DFT results

compound, space group, case, method, average volume per atom [Å^3/atom], experimental value
orthorhombic Zr₄Ru₃Ir, Pmmm, -, r²SCAN, 17, -
monoclinic Cd₃Hg₂ZnTe₆, Cm, "biaxial ε∥ = +1.5%, (001) plane", PBEsol, 34, -
CoAuSb6, C2/m, -, r2SCAN+rVV10, 26, -
Mn2FePtNi8, Cm, -, r²SCAN, 12, -
sphalerite ZnSe, -, +1.5% uniaxial deformation along [111], PBEsol, 23, unstrained ZnSe (F-43m): volume 22.55 Å³/atom (diffraction)
orthorhombic KNaNbOF₅, Pna2₁, -, r²SCAN, 16, "volume 15.75 Å³/atom (153 K, diffraction)"
cubic Pd₃In₇, Im3̄m, -, r²SCAN, 21, -
orthorhombic La₂AgAu, Amm2, -, PET-MAD-S 1.6 (machine-learned potential), 28, -
orthorhombic ZrSn, Cmcm, -, PBEsol, 22, -
cubic VCrMnGa, F4̄3m, -, r²SCAN, 13, -
monoclinic FeNiRh₂Pt, P2₁/m, -, r²SCAN, 13, -
trigonal ScGaTeO₆, P3̄1c, -, r²SCAN, 11, -
trigonal Ta₂WSiC₄, P3m1, "biaxial ε∥ = +1.6%, (0001) plane", PBEsol, 13, -
MgW2CoP4, R-3m, -, r2SCAN+rVV10, 15, -
hexagonal Mg₂Si, P6̄2m, -, TM, 19, Mg2Si (Fm-3m): volume 21.34 Å³/atom (diffraction)
orthorhombic TlBaO₂Br, Cmcm, -, r²SCAN, 22, -